crystal & symmetry & case & functional & V/N [Å3/atom] & observed \\
\hline
ScAl7Ta16O48 & Fmmm & - & r2SCAN & 10.8 & - \\
Lu4HfTi3O14 & Cc & - & r²SCAN+U & 11.9 & - \\
CaCu$_{2}$Si$_{2}$ & I4/mmm & at 16 gigapascals & PBEsol & 14.0 & CaCu2Si2 (I4/mmm) at ambient pressure: volume = 16.32 Å³/atom (diffraction) \\
In$_{2}$La$_{2}$PdRh$_{3}$ & P3m1 & - & r2SCAN & 21.3 & - \\
ZrMo2O8 & P-31c & - & r²SCAN+D4 & 15.8 & ZrMo2O8 (C2/c): volume = 13.00 Å³/atom (diffraction) \\
Cu$_{2}$GeS$_{4}$Sr & I-42m & - & TM & 19.7 & Cu2GeS4Sr (P32): volume = 20.81 Å³/atom (diffraction) \\
Ga$_{2}$SSb & C2/m & - & HSE06 & 20.7 & - \\
C$_{6}$H$_{12}$N$_{2}$O$_{8}$ & P-1 & at 6 gigapascals & rVV10 & 7.1 & C6H12N2O8 (P-1) at ambient pressure: volume = 8.99 Å³/atom (120 K, diffraction) \\
Zr2CoAl3 & P63/mmc & - & r2SCAN & 16.6 & - \\
AgCl$_{6}$RbSi & P312 & at 2 gigapascals & PBEsol & 25.8 & - \\
NiGeWO6 & Pbcn & - & r²SCAN+U & 10.2 & - \\
BaAg2Se2 & Pnma & - & r²SCAN+rVV10 & 25.5 & - \\
YGa2 & C2/m & - & PET-OMAD-S (machine-learned potential) & 20.4 & YGa2 (P6/mmm): volume = 21.05 Å³/atom (diffraction) \\
Ba5Pb3 & P63/mcm & - & r²SCAN+rVV10 & 45.1 & - \\
Cd$_{2}$CuGaSe$_{4}$ & I-4 & - & PBEsol & 24.6 & - \\
MoTa$_{3}$ & Immm & - & PET-OMat-S (machine-learned potential) & 17.6 & - \\